- TaPtIn [F-43m]: hybrid DFT (HSE06) computed band gap 1.48 eV
- CuPt-ordered GaP0.5As0.5, under 1 GPa pressure: HSE06@PBE computed band gap 1.86 eV; vs experiment: GaP0.5As0.5 (alloy, F-43m) at ambient pressure: band gap = 2.0 eV (300 K)
- FeF4 [P21/c]: hybrid DFT (HSE06) computed band gap 3.17 eV
- CaN6 [Fddd], (100)-plane biaxial strain: -2.4%: hybrid DFT (HSE06) computed band gap 4.66 eV
- stannite-type Cu2ZnSiSe4: hybrid DFT (HSE06) computed band gap 1.57 eV; vs experiment: Cu2ZnSiSe4 (wurtz-stannite, Pmn21): band gap = 2.2 eV (indirect, E parallel to c, extrapolated to 0 K)
- CaCd2Se3 [Cc]: DD-RSH-CAM with spin-orbit coupling computed band gap 2.94 eV
- ordered Ba0.5Ca0.5Ge2 [Immm]: DFT (r2SCAN) computed band gap 0.00 eV
- InGaPBi [Cc]: DFT (r2SCAN) computed band gap 0.00 eV
- ordered Mg0.75Hg0.25O [Cm]: hybrid DFT (HSE06) computed band gap 2.18 eV
- Ti3VO7 [P1], random solid solution: hybrid DFT (HSE06) computed band gap 1.04 eV
- Nb2Pd [I4/mcm], -0.8% biaxial strain in the (001) plane: hybrid DFT (HSE06) computed band gap 0.00 eV
- CsMnCmSe3 [Cmcm]: hybrid DFT (HSE06) computed band gap 2.92 eV
- Ba2Y2Zn8O13 [Cm]: DFT (r2SCAN) computed band gap 2.08 eV
- MgTa3Fe8 [P3m1]: DFT (r2SCAN) computed band gap 0.00 eV
- ZrW3B4 [Pmm2]: HISS computed band gap 0.00 eV
- Pb2AlTaO6 [Fm-3m], (001)-plane biaxial strain: -2%: DFT-LDA computed band gap 2.37 eV
- foordite SnNb2O6, single point on the r2SCAN geometry: evGW0 computed band gap 3.29 eV; vs experiment: band gap = 2.3 eV
- In2BiSbTe4 [P2/m]: HISS computed band gap 0.16 eV
- Zr2SSeTe2 [P3m1], -1% uniaxial deformation along [11-20]: rVV10 computed band gap 0.00 eV
- NiIr2Zn [C2/m]: hybrid DFT (HSE06) computed band gap 0.00 eV
- CaZnSnF6 [P312]: hybrid DFT (HSE06) computed band gap 4.87 eV
- CsMnO2 [C2/c]: hybrid DFT (HSE06) computed band gap 3.74 eV
- Ga3NAsSb [Imm2], (100) surface plane, 7.5 Å thick film: DFT (PBEsol) computed band gap 0.00 eV
- Ba4HfSnO8 [Cmmm]: DFT-LDA computed band gap 3.55 eV
- CsSm2CuSe4 [Cmcm]: hybrid DFT (HSE06) (remark: 4f levels left out) computed band gap 1.62 eV
- Nd2Er3Te6 [C2/m]: r²SCAN+rVV10 (remark: 4f levels left out) computed band gap 0.00 eV
- Rb2CaEuBi2 [P-4m2]: hybrid DFT (HSE06) computed band gap 1.34 eV
- MgMnW2O8 [P-1], (2+2) SL: PBEsol+DMFT (remark: not the ground state) computed band gap 2.82 eV
- Hf2ZrTiN4 [C2/m], -1% uniaxial strain along [100]: DFT-LDA computed band gap 0.00 eV
- AgInTe2O8 [C2/m]: r²SCANh computed band gap 1.26 eV
- K3Li2ScF9 [P-3m1]: DFT (r2SCAN) computed band gap 0.00 eV
- Sr2Ca2P3 [C2/m]: hybrid DFT (HSE06) computed band gap 1.51 eV